Simulation summary

At the PBEsol with the coupling to phonons level, tetragonal YC2 (I4/mmm) shows a Sommerfeld coefficient of 2.74 mJ/(mol K²). When YC2 (I4/mmm) is measured, the Sommerfeld coefficient is 2.79 mJ/(mol K²) (by heat capacity). At the PBEsol with the coupling to phonons level, tantalum(IV) carbide (P63/mmc, hexagonal) shows a Sommerfeld coefficient of 1.29 mJ/(mol K²). In experiments on TaC (B1, Fm-3m), the Sommerfeld coefficient is 3.2 mJ/(mol K²) (low-temperature specific heat). At the PBEsol with the coupling to phonons level, cubic niobium-three-tin shows a Sommerfeld coefficient of 39.00 mJ/(mol K²). Experimentally, it has a Sommerfeld coefficient of 54 mJ/(mol K²) (sintered powder, in 52 kG field, extrapolated to 0 K). According to PBEsol with the coupling to phonons, LaRhSi3 (I4mm, tetragonal) has a Sommerfeld coefficient of 6.51 mJ/(mol K²). As measured, LaRhSi3 (I4mm) has a Sommerfeld coefficient of 6.05 mJ/(mol K²) (normal state).